Simulation summary

tetragonal BaCu6P2 (P4/mmm, #123) / PBEsol, quasi-harmonic to first order / orientationally averaged linear TEC α at T = 300 K (GGA-PBEsol): 16.5 ppm/°C / mean linear CTE (300–1000 K, PBEsol): 17.2 ppm/°C / mode-averaged Grüneisen parameter at 300 K calculated with the PBEsol functional: 1.65 / PBEsol thermal pressure coefficient at 300 K: 4.14 MPa/K
rhombohedral Pd3Tl2Se2 (R-3m, #166) / DFT (PBE) / crystal density: 9.57 g/cm3 / formation energy with respect to competing phases: -16 meV atom⁻¹ / cohesive energy (E_coh): 3.26 eV per atom / DOS at the Fermi level: 0.54 per eV per atom
monoclinic MgCd2ZnO4 (Cm, #8), uniaxial strain ∥ [100]: -2.25%, transverse dimensions constant / MACE-MPA-0 (machine-learned potential) / E_strained − E_unstrained: 3.628 meV atom⁻¹ / axial stress under uniaxial loading (tensile positive): -3.573 GPa
tetragonal beryllium phosphide (P42/nmc, #137) / DFT (r2SCAN) / crystal density: 2.24 g/cm3 / cohesive energy (E_coh): 3.97 eV per atom; vs lab value: Be3P2 (bixbyite, Ia-3): density = 2.26 g/cm³
hexagonal CaNiO3 (P63/mmc, #194) / DFT (r2SCAN) / crystal density: 4.47 g/cm3 / formation energy with respect to competing phases: 52 meV atom⁻¹ / cohesive energy (E_coh): 4.90 eV per atom
orthorhombic Li2MnTa2O7 (Cmcm, #63) / DFT (r2SCAN) / largest on-site spin moment: 4.560 Bohr magnetons
SiH2FOH···N≡CH / B3LYP-D3(BJ) / donor X–H bond elongation: 0.953 pm
monoclinic Zn2B2O5 (Cm, #8) / hybrid DFT (HSE06) / calculated E_g: 5.19 eV
geikielite (magnesium titanate) / DFT (PBEsol) / Voigt–Reuss–Hill shear modulus: 89.96 GPa / E_Hill: 230.4 GPa / elastic stiffness coefficient c11: 331.3 GPa / elastic stiffness coefficient c12: 144.6 GPa / elastic stiffness coefficient c13: 93.47 GPa
perovskite cesium cadmium fluoride / DFT (PBEsol) / Voigt–Reuss–Hill shear modulus: 26.45 GPa / E_Hill: 69.64 GPa / elastic stiffness coefficient c11: 113.3 GPa / elastic stiffness coefficient c12: 38.29 GPa / elastic stiffness coefficient c44: 20.86 GPa; vs lab value: shear modulus = 28.04 GPa (perovskite (cubic), 298 K, Hill average from single-crystal constants, ultrasonic pulse), C11 = 107.8 GPa (elastic wave velocities), C12 = 40.5 GPa (elastic wave velocities), C44 = 25 GPa (elastic wave velocities)
Hf2Ni3Si (P63/mmc) / DFT (r2SCAN) / crystal density: 11.35 g/cm3 / formation energy with respect to competing phases: 50 meV atom⁻¹ / cohesive energy (E_coh): 5.88 eV per atom / DOS at the Fermi level: 0.72 per eV per atom
Ca2Mn2NiSi3 (P4/nmm) / DFT (r2SCAN) / cell volume per atom: 17.9 A^3/atom
trigonal SnSSe (P3m1, #156), 2D form, number of layers: 3 / DFT (LDA) / cleavage energy: 0.19 J m-2
Co2ScSi2 (I4/mmm) / DFT (PBEsol) (remark: without LO-TO splitting) / highest Γ-point phonon frequency: 490 cm-1
trigonal BaMg2As2 (P-3m1, #164), lattice parameters set to BaMg2Sb2 values / PBE0@PBE / calculated minimum direct band gap: 2.061 eV
cubic Cs2CdSnF6 (Fm-3m, #225) / r²SCAN+rVV10 / maximum zone-center phonon frequency without the nonanalytic correction: 443 cm-1 / wavenumber of the most intense Raman band in the 120–400 cm⁻¹ region: 295 cm-1 / scattering efficiency S of the strongest band at Raman shifts from 120 to 400 cm⁻¹: 11.2 10⁻⁹ per cm and steradian / combined scattering efficiency of all Raman peaks from 120 to 400 cm⁻¹ (longitudinal optical phonons omitted): 11.8 10⁻⁹ per cm and steradian / integrated intensity of the strongest Raman peak between 120 and 400 cm⁻¹ relative to the total above 50 cm⁻¹ (LO modes excluded): 4 %
trigonal SrMg2Sb2 (P-3m1, #164), lattice parameters set to CaMg2Sb2 values / WC / calculated E_g: 0.67 eV
tetragonal K5Mn6Sb4As2 (I4/mmm, #139) / DFT (PBE) / enthalpy of formation: -0.24 eV per atom
trigonal mercury sulfide (P3121, #152) / DFT (PBEsol) / enthalpy of formation: -0.06 eV per atom; vs lab value: formation enthalpy = -13.9 kcal/mol (cinnabar (red))
trigonal MgZnO2 (P3m1, #156), (0001) plane strained biaxially by +1.5% / HSE06@PBE / calculated minimum direct band gap: 3.577 eV; vs lab value: MgZnO2 (alloy, P63mc): band gap = 4.5 eV (film)
Na3CuSn2S6 (P63) / DFT (r2SCAN) / enthalpy of formation: -0.83 eV per atom
orthorhombic CdMgBr2I2 (Pmm2, #25) / HSE06@PBE / calculated E_g: 3.18 eV
orthorhombic SiPt (Pmma, #51) / DFT (LDA) (remark: doubtful) / Fermi velocity averaged over the Fermi surface: 6.520 10⁵ m/s
monoclinic nickel trifluoride (C2/c, #15) / r²SCAN+U / cell volume per atom: 10.7 A^3/atom